Calculated properties

ordered Mg<sub>0.25</sub>Zn<sub>0.75</sub>Te [P-43m] by DD-r2SCANH with spin-orbit coupling -> calculated energy gap 2.4 eV; vs measured: Mg0.25Zn0.75Te (alloy, F-43m): band gap = 2.4 eV (UV-vis-NIR transmittance)
B-type Y<sub>2</sub>O<sub>3</sub> by r2SCAN+D3(BJ) -> calculated energy gap 4.6 eV; vs measured: Y2O3 (cubic, Ia-3): band gap = 5.6 eV
Be<sub>2</sub>B<sub>24</sub>C [C222] by DFT-HSE06 -> calculated energy gap 3.2 eV
Fe6NiPt5 [Immm] by DFT-HSE06 -> calculated energy gap 0.0 eV
SrCu<sub>2</sub>Sn [R-3m] by DFT-HSE06 -> calculated energy gap 0.0 eV
NaLiTlBi [F-43m] by r2SCAN+rVV10 (remark: without spin-orbit coupling) -> calculated energy gap 0.3 eV
chalcopyrite CuTlSe<sub>2</sub> by DFT-HSE06 -> calculated energy gap 0.0 eV
Rb<sub>2</sub>ZrIBr<sub>5</sub> [I4mm] by DFT-HSE06 -> calculated energy gap 3.2 eV
Na3CeV2Se6 [C2/m] by DFT-HSE06 -> calculated energy gap 1.6 eV
Na<sub>2</sub>Ca<sub>3</sub>I<sub>8</sub> [C2/m] by r2SCAN+rVV10 -> calculated energy gap 4.2 eV
Nb<sub>2</sub>WO<sub>8</sub> [Cm] by DFT-HSE06 -> calculated energy gap 3.1 eV
InGaTe3 [Cc] by DFT-r2SCAN -> calculated energy gap 1.0 eV
Ga<sub>x</sub>In<sub>1−x</sub>TaO<sub>4</sub> (x = 0.1) [P2/c], random mixed crystal by DFT-HSE06 -> calculated energy gap 5.3 eV
CaRh<sub>4</sub>Sn<sub>6</sub> [I-42m] by DFT-r2SCAN -> calculated energy gap 0.0 eV
AgMn2InS4 [I-42m] by DFT-r2SCAN -> calculated energy gap 1.9 eV
Sr<sub>2</sub>MgAsP [Cmc2<sub>1</sub>] by DFT-HSE06 -> calculated energy gap 1.8 eV
CaBi2IrO8 [Cmmm] by DFT-r2SCAN -> calculated energy gap 0.0 eV
Zr<sub>4</sub>HfSiN<sub>2</sub> [P-6m2], (0001) plane strained biaxially by +1.2% by DFT-HSE06 -> calculated energy gap 0.0 eV
CuSe<sub>6</sub>Cl<sub>2</sub> [P-1] by r2SCAN+rVV10 -> calculated energy gap 0.5 eV
TaNbSb2 [Pmm2] by DFT-HSE06 -> calculated energy gap 0.0 eV
Cd<sub>x</sub>Mg<sub>1−x</sub>CN<sub>2</sub> (x = 0.9) [R-3m], random mixed crystal by DFT-HSE06 -> calculated energy gap 3.7 eV
Y2TiRh4As3 [P-4m2] by DFT-r2SCAN -> calculated energy gap 0.0 eV
SmRuSi [P4/nmm] by DFT-r2SCAN (remark: 4f levels left out) -> calculated energy gap 0.0 eV
ordered Hf<sub>0.2</sub>Zr<sub>0.8</sub>Zn [P4/mmm], uniaxially strained by +0.8% along [100] by r2SCAN+SOC -> calculated energy gap 0.0 eV